First-principles data

Crystal, Symmetry, System, Method, Remark, Cell volume per atom [A^3/atom], experiment
NiRu4Ir5, P4/mmm, -, r2SCAN, -, 13.6, -
Ag₂AuIn, P4/mmm, -, PBEsol, -, 17.8, -
B₄Fe₄La, P4₂/n, -, r2SCAN, -, 11.1, -
CaF₆Rb₂V, Fm3̄m, -, r2SCAN+U, -, 16.0, -
BiLaO₃, Pnma, -, MACE-MPA-0 (machine-learned potential), -, 17.4, -
SSc, P6₃/mmc, -, LDA, -, 16.9, SSc (Fm-3m): volume = 17.23 Å³/atom (diffraction)
CrV2MoO6, R3, -, PBEsol, -, 9.6, -
ordered Ta₀.₅Nb₀.₅Mo, F4̄3m, -, SevenNet-l3i5 (machine-learned potential), -, 16.9, -
CoZn₈, I4/mmm, -, r2SCAN, -, 13.4, -
Cu2NiMn3O8, Cm, -, r2SCAN+U, -, 10.4, -
CuH2C10O4F12, P-1, -, r2SCAN+rVV10, -, 11.2, "volume = 12.02 Å³/atom (100 K, diffraction)"
H₁₀Mg₂Y₇, I4/mmm, -, r2SCAN, -, 15.2, -
ScMgAg2Au3, C2, -, MACE-MPA-0 (machine-learned potential), -, 19.1, -
Cd₂MgS₂Se, I4̄m2, -, PBEsol, -, 25.1, -
Mg₃Pd₂RuSi₃, P6̄2m, -, PET-OMAD-S (machine-learned potential), -, 14.9, -
C₄RuSc₃, Immm, -, r2SCAN, -, 11.5, "volume = 11.51 Å³/atom (293 K, diffraction)"
B2 VRu, Pm-3m, -, PBEsol, -, 13.1, volume = 13.50 Å³/atom (diffraction)
YNi, Cmcm, -, MS-B86bl, -, 20.3, YNi (Pnma): volume = 20.34 Å³/atom (diffraction)
gamma-F₂Sn, -, -, r2SCAN+rVV10, -, 17.4, F2Sn (P212121): volume = 18.11 Å³/atom (diffraction)
CrIKO₆, P2₁/c, -, r2SCAN+rVV10, -, 15.3, -
AgSrTe₃Y, P2₁/m, -, r2SCAN+rVV10, -, 31.4, -
BeIn₂Te₄, I4̄, -, r2SCAN+rVV10, -, 31.6, -
CrPt₅, P6̄2m, -, TM, not the ground state, 14.8, -
Cu₃Ga₂Pd₄, P3̄m1, -, r2SCAN, -, 13.5, -
IrBi2, C2/m, -, r2SCAN+rVV10, -, 25.7, -
As₂O₃, P2₁, -, MACE-MPA-0+D3(BJ) (machine-learned potential), -, 17.1, As2O3 (P21/c): volume = 16.56 Å³/atom (diffraction)
CrO₆Se₂, P2₁/c, -, r2SCAN+U, -, 14.4, -
ordered In₀.₈Al₀.₁Ga₀.₁As, Cm, uniaxial [010] strain of +1%, r2SCAN, -, 27.4, -
AlCNd₃, Pm3̄m, -, r2SCAN, -, 26.6, -
Cu3Sb, P4/nmm, -, r2SCAN, -, 16.7, -
MnZrF₆·5H₂O, C2, -, r2SCAN+U+rVV10, -, 9.2, -
Tl2CdSiSe4, I-42m, -, r2SCAN+rVV10, -, 26.6, -